Crystal	Symmetry	Method	Bulk modulus [GPa]	experiment
cubic Ag4InBi	#216	r2SCAN meta-GGA	77	-
monoclinic Ba3Hg8Sn3	#12	r2SCAN meta-GGA	39	-
monoclinic AsOF	#4	r2SCAN+rVV10	13	-
orthorhombic B3AlNP3	#38	SevenNet-0 (machine-learned potential)	142	-
triclinic MgNiP2O7	#1	r2SCAN+U	118	-
triclinic PrTi6Sb7O24	#1	r2SCAN meta-GGA	65	-
monoclinic Y2C3N6	#12	GGA-PBEsol	109	-
tetragonal Li2SrSiTe4	#121	r2SCAN+rVV10	30	-
triclinic AgCu3In	#2	PET-OMat-S (machine-learned potential)	93	-
triclinic MnTa2S6	#2	r2SCAN+rVV10	34	-
trigonal Ag2TiN2	#164	r2SCAN meta-GGA	158	-
orthorhombic Mg2PtO4	#74	r2SCAN meta-GGA	156	-
monoclinic Cu2HgSnSSe3	#8	DFT-LDA	70	-
rhombohedral TaWZr2C4	#166	PET-MAD-S 1.6 (machine-learned potential)	246	-
monoclinic Sr2MnMoO6	-	r2SCAN+U	136	-
monoclinic Sr6IrAu	#12	r2SCAN+rVV10	18	-
cubic HfMoZn4	#216	r2SCAN meta-GGA	153	-
trigonal InGeIrO6	#163	r2SCAN meta-GGA	186	-
D019 Ti3Al	-	GGA-PBEsol	122	bulk modulus 113 GPa
BaCuSn3	I4mm	GGA-PBEsol	56	-
tetragonal LaNiAs	#109	r2SCAN meta-GGA	103	-
orthorhombic Nb15Mo	#65	r2SCAN meta-GGA	179	-
MgY2Ag	Fm-3m	DFT-LDA	63	-
tetragonal Zr2Ti2SbAs	#107	r2SCAN meta-GGA	132	-
orthorhombic La3YNi4	#25	r2SCAN meta-GGA	59	-
orthorhombic CaCu2ZnSi	#44	r2SCAN meta-GGA	85	-
monoclinic Nd5AsS5	#12	r2SCAN meta-GGA	71	-
LuNiGa	Pnma	r2SCAN meta-GGA	110	-
CsNdNb2O7	Pmc21	r2SCAN meta-GGA	75	-
PbSi4C5	I-4m2	GGA-PBEsol	193	-
CdFeInTiO6	Pmn21	r2SCAN+U	174	-
orthorhombic RbLi(NH2)2	#62	r2SCAN+rVV10	25	-